Computed values

Within r²SCAN, rhombohedral AlFe₈Ti₃ (#160) is found to have a volume per atom of 13.1 Å^3/atom.
Within r²SCAN, Nb3As2 (P4/m) is found to have a volume per atom of 17.2 Å^3/atom.
NaCl-type NaI was studied in r2SCAN+rVV10, where its volume per atom equals 32.7 Å^3/atom. As measured, it has a volume of 33.90 Å³/atom (diffraction).
tetragonal Al₂GaSb₃ (#119) (at 1 GPa) was studied in GGA-PBEsol, where its volume per atom equals 28.6 Å^3/atom.